DFT results

Q: What does the Bethe-Salpeter equation for an X-ray absorption spectrum (on r²SCAN's bands) give for K3(NO2)2I (space group C2/m) (element: O)?
A: The BSE-calculated cross-section σ at the first peak of the oxygen K-edge NEXAFS spectrum is 2.998 Mb.

Task: estimate the DFT-PBEsol result for InYN2 (space group #115).
Answer: low-frequency dielectric constant 12

Q: What does r²SCAN+rVV10 give for ULiI6 (space group #5)?
A: The net magnetic moment μ is 0.0 μ_B/atom.

Q: What does vdW-DF-cx give for PaSr2N2 (space group #164)?
A: The exfoliation energy per unit area is 72.0 meV/Å².

Q: What does GW (G0W0@PBE) give for 3C-silicon carbide?
A: The theoretical minimum direct band gap is 5.618 eV.
Measurements on it find a smallest direct gap of 6.0 eV (3C, 298 K).

Q: What does DFT-PBEsol give for AlB2-type MgB2 (space group P6/mmm)?
A: The elastic stiffness c33 is 255.4 GPa, the elastic stiffness c44 is 70.52 GPa, the highest Γ-point phonon frequency of the simulation cell is 761.1 1/cm, the isotropic Poisson ratio (VRH) is 0.185, the longitudinal sound speed in the polycrystalline material is 10.83 km/s and the transverse sound velocity vt of the polycrystalline aggregate is 6.731 km/s.
Experimentally, MgB2 (P6/mmm) has a Poisson's ratio of 0.183 (ceramic, resonant ultrasound spectroscopy).

Q: What does a learned potential, on a structure that the potential relaxed and DFT didn't give for Pd3Zn2SbO6 (space group #12)?
A: The mean atomic volume of the structure optimised with a machine-learned potential and not with DFT is 12.07 Å3/atom, the MLFF formation energy E_form of the MLFF-optimised structure without DFT re-optimisation is -1.168 eV atom⁻¹ and the MLIP energy above competing phases (MLIP-relaxed structure, no DFT relaxation) is 86 meV atom⁻¹.

Task: estimate the DFT (r2SCAN) result for CrNaOF2 (space group #62).
Answer: enthalpy of formation -2.7 eV atom⁻¹